Calculated properties

With r²SCAN, we obtain for Sr4AgSn3 (Pmm2) a d ln M/d ln V of 0.07 and a bulk modulus (K) of 32.6 GPa.

With rev-vdW-DF2, we obtain for Se substituting for Cl (Se_Cl) (site 1 of 3) in Ru₂Cl₅Br (Amm2) (1 of 20 replaced) (remark: doubtful: it includes the strain energy of another functional's geometry) a substitutional energy of 0.95 eV.

Calculations on a S atom occupying an O lattice site (S$_{\mathrm{O}}$) in orthorhombic lead hydroxyiodide (Pb(OH)I) (Pnma, no. 62) (in equilibrium with the host's decomposition products) with r2SCAN with HSE06 band edges yield a formation energy at the VBM for charge state -2 of 7.71 eV.

Calculations on cubic ordered Mg$_{0.75}$Zn$_{0.25}$O (Pm-3m, no. 221) (biaxially strained by +2% in the (001) plane) with N12-SX yield a calculated band gap E$_g$ of 3.92 eV.

With r2SCAN+rVV10, we obtain for monoclinic C$_{12}$H$_8$Cl$_2$N$_2$O$_2$Os (Pc, no. 7) an enthalpy of formation of -0.25 eV/atom.

Calculations on a Mg atom occupying a Si lattice site (Mg$_{\mathrm{Si}}$) (next to 4 Si) in hexagonal GeSi$_2$ (P6$_3$/mmc, no. 194) (sublattice concentration 1/24) with GGA-PBEsol (remark: doubtful) yield a total spin moment per cell of 0.498 μB and a max. atomic spin moment m$_s$ of 0.042 μB.

Calculations on trigonal RaAs$_2$O$_6$ (P-31m, no. 162) with r²SCAN yield an enthalpy of formation of -1.88 eV/atom.

Calculations on hexagonal Mn$_7$B$_3$ (P6$_3$mc, no. 186) (double counting: fixed, bands: r2scan, kelvin: 600) with r2SCAN+DMFT at 600 K with a fixed double counting yield a minimum of the magnetic-ion character at the VBM and at the CBM (DMFT, 0 if gapless or if the gap is set by a wide band) of 0.00 %.

Calculations on tetragonal dinickel boride (Ni$_2$B) (I4/mcm, no. 140) with r2SCAN+rVV10 yield a lattice parameter a of 4.917 Å and a unit-cell edge length c of 4.201 Å. In experiments on it, a = 4.991, c = 4.247 Å (XRD).

With r²SCAN, we obtain for triclinic silver lead pyrophosphate (Ag$_2$PbP$_2$O$_7$) (P-1, no. 2) a K$_0$ of 36 GPa.

With r2SCAN+D3(BJ)-ATM, we obtain for monoclinic Ca$_2$LaBiO$_6$ (C2/m, no. 12) (lattice fixed to that of Ca$_2$LaNbO$_6$) (remark: without LO-TO splitting) a highest optical phonon frequency at Γ of 699 cm-1.

With GGA-PBEsol, we obtain for tetragonal HfTi$_2$Zn (P4/mmm, no. 123) a resistivity ρ at 300 K of 50.0 μΩ·cm.